Computed values

1. KS₃Sn (space group P1̄, no. 2), -1.5% isotropic strain within the (001) plane: r2SCAN meta-GGA V/N 28 Å³/atom
2. Ta5Ga2As (space group Fmmm): r2SCAN meta-GGA V/N 16 Å³/atom
3. CsLiPuS₃ (space group P2₁/m, no. 11): r2SCAN+rVV10 V/N 28 Å³/atom
4. germanium diphosphide (space group Pa3̄, no. 205): PET-OMat-S (machine-learned potential) V/N 18 Å³/atom
5. AlHfRu₂ (space group Fm3̄m, no. 225): r2SCAN meta-GGA V/N 15 Å³/atom
6. Co₃Ni₃Pt₂ (space group R3̄m, no. 166): HSE06 hybrid DFT (remark: doubtful: the cell isn't fully relaxed) V/N 13 Å³/atom
7. Lu₀.₅Sc₁.₅O₃ (space group Ia3̄, no. 206), random substitutional alloy: r2SCAN meta-GGA V/N 12 Å³/atom
8. BrGaS (space group Pmn2₁, no. 31): r2SCAN+rVV10 V/N 25 Å³/atom
9. K₂PdS₂ (space group Immm, no. 71): B3PW91 V/N 25 Å³/atom
10. Ag₃HfNaTe₄ (space group P4̄3m, no. 215), +0.8% uniaxial deformation along [001]: DFT (PBEsol) V/N 31 Å³/atom
11. Se (space group P42/mnm): r2SCAN+D3(BJ) V/N 28 Å³/atom; vs experiment: Se (P21/c): volume = 28.47 Å³/atom (173 K, diffraction)
12. Au₂PdTi₂ (space group Cmcm, no. 63): r2SCAN meta-GGA V/N 16 Å³/atom
13. Ho₃K₃S₈Zr (space group R3̄m, no. 166): r2SCAN+rVV10 V/N 26 Å³/atom
14. Al₂Ca₃Sn₂ (space group Immm, no. 71): r2SCAN meta-GGA V/N 28 Å³/atom
15. InCrF4 (space group C2/m): r2SCAN+U+rVV10 V/N 16 Å³/atom
16. CoTi₂V₂ (space group I4/mmm, no. 139): r2SCAN meta-GGA V/N 14 Å³/atom
17. Ag2CdGeS2Se2 (space group Fmm2): r2SCAN meta-GGA V/N 25 Å³/atom
18. Sr6RhPt (space group P-31c): r2SCAN meta-GGA V/N 42 Å³/atom
19. Y2V2Si2C (space group C2/m): r2SCAN meta-GGA V/N 17 Å³/atom
20. NiGe (space group P213): HSE06 hybrid DFT V/N 13 Å³/atom; vs experiment: NiGe (Pnma): volume = 13.40 Å³/atom (diffraction)
21. BiZr4N2S (space group P-6m2): r2SCAN meta-GGA V/N 17 Å³/atom
22. O₅PbPd₂Ti (space group P2₁/c, no. 14): r2SCAN meta-GGA V/N 13 Å³/atom
23. double perovskite Ba₂MgMoO₆: PET-OMat-S (machine-learned potential) V/N 14 Å³/atom
24. AlMnV (space group P4/nmm, no. 129): r2SCAN meta-GGA V/N 14 Å³/atom
25. orthorhombic potassium cyanide (space group Pmmn, no. 59): rVV10 V/N 22 Å³/atom
26. O₁₃Sb₆ (space group Imm2, no. 44): r2SCAN meta-GGA V/N 14 Å³/atom